DFT results

crystal; space group; system; method; result; expt.
alpha-PbO2-type GeO2; Pbcn; +4.5% shear strain between [010] and [100]; r2SCAN meta-GGA; "lowest Γ-point phonon frequency excluding acoustic modes (imaginary reported as negative) 194.3 cm^-1; one-third of the trace of the high-frequency dielectric tensor 4.113; orientationally averaged refractive index in the long-wavelength limit 2.028"; "unstrained GeO2 (P42/mnm): electronic permittivity = 4.4 (along c); unstrained GeO2 (amorphous): refractive index = 1.62"
TaCuZn2; P4mm; -; DFT (PBEsol); "lowest Γ-point phonon frequency excluding acoustic modes (imaginary reported as negative) 111.5 cm^-1; phonon-limited in-plane resistivity ρ_ab at room temperature 9.802 uOhm cm; e-ph resistivity at room temperature (I ∥ c) 17.20 uOhm cm; λ_ep 0.360; 300 K electron mean free path 10.04 nm"; -
Ca2MgO3; Immm; at 4.5 GPa; DFT (PBEsol); "lowest Γ-point phonon frequency excluding acoustic modes (imaginary reported as negative) 119.4 cm^-1; one-third of the trace of the high-frequency dielectric tensor 3.751; orientationally averaged refractive index in the long-wavelength limit 1.937"; -
aluminum indium phosphide AlIn3P4; P-43m; uniaxial [111] strain of -3%, laterally clamped; DFT (PBEsol); lowest Γ-point phonon frequency excluding acoustic modes (imaginary reported as negative) 59.43 cm^-1; -
Ta-Pt-Cu compound TaPtCu4; F-43m; -; EAM (force field); lowest Γ-point phonon frequency excluding acoustic modes (imaginary reported as negative) 59.08 cm^-1; -
hexagonal tungsten carbide; P-6m2; -; r2SCAN meta-GGA; lowest Γ-point phonon frequency excluding acoustic modes (imaginary reported as negative) 569.2 cm^-1; -
pyrochlore-type indium disilicate; -; -; MACE-MPA-0 (machine-learned potential); lowest Γ-point phonon frequency excluding acoustic modes (imaginary reported as negative) 54.86 cm^-1; -
Lu-Rh-Ni compound Lu2RhNi3; R-3m; -; vdW-DF-cx; lowest Γ-point phonon frequency excluding acoustic modes (imaginary reported as negative) 99.85 cm^-1; -